First-principles data

Calculations on LaYNiI in Pnma with r2SCAN+rVV10 yield a theoretical density of 6.03 g/cc, a formation energy ΔEcp relative to the most competing phases of 57 meV/atom, an E_coh of 4.51 eV/atom and a N(EF) of 0.73 per eV per atom. Calculations on Cs2MnCrO4 in C222_1 with PBE yield a theoretical density of 4.68 g/cc, a formation energy ΔEcp relative to the most competing phases of 116 meV/atom and an E_coh of 4.43 eV/atom. As measured, ScP (Fm-3m) at ambient pressure has a volume of 18.74 Å³/atom (diffraction). With r2SCAN, we obtain for NaCl-type ScP (at 4 gigapascals) a V/N of 18.1 Å³ per atom. With r2SCAN, we obtain for Ac2MgGeO6 in Fm-3m an enthalpy of formation of -3.12 eV/atom.